First-principles data

Er2RuIn [P4/mmm] / r2SCAN meta-GGA / V/N: 22.3 Å³ per atom; vs lab value: volume 22.33 Å³/atom (293 K, diffraction)
kappa-phase Hf9Mo4Si / r2SCAN meta-GGA / average Bader volume per Hf atom: 18.3 Å^3 / average Bader volume per Mo atom: 22.4 Å^3 / average Bader volume per Si atom: 25.0 Å^3
LaNiZnAl [R3m] / r2SCAN meta-GGA / average QTAIM charge of La: 1.35 e / average QTAIM charge of Ni: -1.57 e / average QTAIM charge of Zn: -0.80 e / average QTAIM charge of Al: 1.02 e
LiYbBi [Pnma] / r2SCAN+SOC (remark: The undoped crystal's own electrons and holes change the coefficient by 10 μV/K or more up to 10²¹ per cm³ at 300 K, up to 10²¹ at 600 K and up to 10²¹ at 900 K, and the second set's often at heavier doping and lower temperature too. Those values, of which some even have their sign reversed, hang on the overlap, and on giving electrons and holes the same relaxation time. r2SCAN can close a real gap; The holes are so heavy that they may hop rather than move in bands, which the calculation assumes) / intrinsic a-axis thermopower at 300 K: -60 μV K⁻¹ / intrinsic a-axis thermopower at 600 K: -71 μV K⁻¹ / intrinsic a-axis thermopower at 900 K: -75 μV K⁻¹ / S_b (undoped, 300 K): -83 μV K⁻¹ / S_b (undoped, 600 K): -80 μV K⁻¹ / S_b (undoped, 900 K): -73 μV K⁻¹
Sr3SSe2 [P-3m1, no. 164], uniaxial strain ε = +0.5% along [1-100] / DFT (PBEsol) / lowest zone-center optical phonon frequency (negative if imaginary): 79.67 cm^-1
Y6PtZn5 [Cmmm, no. 65] / r2SCAN meta-GGA / σ_abs/V for a small spherical nanoparticle in water at λ = 400–700 nm: 18 μm²/μm³ / σ_abs/V for a small spherical nanoparticle in water at λ = 700–1350 nm: 7.2 μm²/μm³
CoNiGeSi [Pmn21, no. 31] / PET-OMat-S (machine-learned potential) / bulk elastic modulus: 161 GPa
LaSiBO5 [P31] / r2SCAN meta-GGA / first-neighbor distance r(B–O): 1.44 angstrom / first-neighbor distance r(Si–O): 1.60 angstrom / first-neighbor distance r(La–O): 2.41 angstrom
Sc5GaTe4(110) surface [I4/m, no. 87], thickness t = 12.9 Å / DFT-LDA (remark: doubtful) / WF: 3.52 eV
V2H [C2/m] / r2SCAN meta-GGA / theoretical energy gap: 0.00 eV; vs lab value: VH0.5 (alloy): band gap 0 eV (a metal, no gap)
ilmenite CoTiO3 / PBEsol+U (remark: without LO-TO splitting) / highest phonon wavenumber at q = 0 (without LO–TO splitting): 679 cm^-1; vs lab value: highest zone-centre phonon 695 cm⁻¹ (powder, Raman spectroscopy)
GdSb2O4I [P4/mmm, no. 123] / r2SCAN meta-GGA / per-atom electron population of the occupied Gd(5d) states: 1.1 / mean energy of the filled gadolinium 5d states measured from the valence band edge: -4.38 eV / per-atom electron population of the occupied Gd(4f) states: 7.1 / mean energy of the filled gadolinium 4f states measured from the valence band edge: -3.69 eV / per-atom electron population of the occupied Sb(5s) states: 1.7 / mean energy of the filled antimony 5s states measured from the valence band edge: -7.13 eV
LiV2O2F2 [I41md] / r2SCAN+U / highest magnetic moment on any atom: 1.80 Bohr magnetons / μ_0M_s: 0.00 T / min(E_non-FM) − E_FM: -14 meV per magnetic atom
Ti6SiAs2 [P-62m], (0001) surface, ending in Ti3As2 over Ti3Si and, on the other side, ending in Ti3Si over Ti3As2 / r2SCAN meta-GGA / surface energy γ̄ (mean of top and bottom surfaces): 2.13 J m⁻² / mean tensile surface stress averaged over in-plane directions: 1.5 N/m
RbFe3(CO3)4 [C2, no. 5] / r2SCAN+U / distance to the convex hull: 54 meV atom⁻¹ / density: 3.69 g/cc
ullmannite-type BiIrSe, Br_{Se} center, at the allowed chemical potentials that minimize its formation energy / r2SCAN with HSE06 band edges (remark: further charges may be stable) / formation energy for E_F in the middle of the band gap: 1.20 eV
CaScF5 [Immm, no. 71] / HSE06 hybrid DFT / ε_inf: 1.99 / refractive index (RI): 1.41 / birefringence: 0.030 / below-gap reflectance: 0.029 / electronic polarisability: 6.61 Å³ per formula unit
CdHf3N4 [Pm-3m, no. 221] / PET-OMAD-S (machine-learned potential) / bulk elastic modulus: 244 GPa
Sr2Sn(OH)8 [P21/c] / r2SCAN meta-GGA / ε_inf: 2.78 / lattice contribution to the static dielectric constant: 5.70 / refractive index (RI): 1.67 / birefringence: 0.020 / below-gap reflectance: 0.062 / electronic polarisability: 16.6 Å³ per formula unit
Cu2HgSiSe2S2 [Fmm2] / r2SCAN+SOC (remark: The undoped crystal's own electrons and holes change the coefficient by 10 μV/K or more up to 10¹⁸ per cm³ at 600 K and up to 10¹⁹ at 900 K, and the second set's often at heavier doping and lower temperature too. Those values, of which some even have their sign reversed, hang on the gap, and on giving electrons and holes the same relaxation time. r2SCAN usually makes a gap too narrow. HSE06 gives these bands a gap of 1.30 eV) / c-axis electrical conductivity per relaxation time σ/τ of the undoped material at 300 K: 4.5e-05 ×10¹⁸ per Ω m s / c-axis electrical conductivity per relaxation time σ/τ of the undoped material at 600 K: 0.027 ×10¹⁸ per Ω m s / c-axis electrical conductivity per relaxation time σ/τ of the undoped material at 900 K: 0.27 ×10¹⁸ per Ω m s
Hf6GaSn2 [P-62m, no. 189] / r2SCAN meta-GGA / elastic constant C11: 227 GPa / elastic constant C12: 80.0 GPa / elastic constant C13: 88.7 GPa / elastic constant C33: 164 GPa / elastic constant C44: 84.3 GPa
MgNiF5 [C2/c, no. 15] / r2SCAN+U and HSE06 / highest polar LO phonon frequency: 763 cm^-1
Rb2AcUS4 [P2/m, no. 10] / r2SCAN+rVV10 / per-atom electron population of the occupied U(5f) states: 3.2 / mean energy of the filled uranium 5f states measured from the valence band edge: -0.37 eV / per-atom electron population of the occupied S(3p) states: 4.8 / mean energy of the filled sulfur 3p states measured from the valence band edge: -3.61 eV
Ti3TaCo4Si4 [Pmm2, no. 25], same cell size and shape as Ti3TaCo4Al4 / DFT (PBEsol) / total magnetic moment per atom: 0.10 μB per atom
TeSe2 [C2/m, no. 12], biaxially strained by -3% in the (100) plane / r2SCAN+D3(BJ) / theoretical energy gap: 0.83 eV
ilmenite-type MgGeO3, -3% axial strain along [0001] at fixed cross-section / HSE06 hybrid DFT / theoretical minimum direct band gap: 6.126 eV; vs lab value: unstrained MgGeO3 (Pbca): optical gap 5.68 eV (polycrystal, 295 K, diffuse reflectance)
GeSb4Se7(0001) surface [P-3m1, no. 164], top layer Se, then Sb, Se and Sb, from the bulk band edges / r2SCAN+rVV10 / surface electron affinity χ: 4.85 eV
Mg4CdSe5 [P3m1], at 300 K / r2SCAN+rVV10 / cutoff frequency for 50% of the phonon heat transport: 55 cm^-1 / cutoff frequency for 90% of the phonon heat transport: 97 cm^-1
HgSbP [P3m1, no. 156] / r2SCAN+rVV10 / Im ε_inter at ħω = 0.5 eV: 50 / Im ε_inter at ħω = 0.75 eV: 31 / Im ε_inter at ħω = 1 eV: 24 / Im ε_inter at ħω = 1.25 eV: 22 / Im ε_inter at ħω = 1.5 eV: 24 / Im ε_inter at ħω = 2 eV: 33
Ca3Pd4In2 [C2/m, no. 12] / r2SCAN meta-GGA / theoretical energy gap: 0.00 eV
BiMgFeO5 [P21/c, no. 14] / r2SCAN+U shifted to the HSE06 gap / theoretical absorption edge offset above E_g: 0.53 eV / energy at which direct absorption first reaches 10 per micrometre: 3.28 eV / direct absorption coefficient at 589 nm: 0.00 per μm / maximum theoretical PV efficiency for a 0.5-micrometer-thick absorber (direct absorption only): 10.7 %
Cu2ZnIn2S5 [C2221, no. 20] / HSE06 hybrid DFT / E_form: -0.70 eV/atom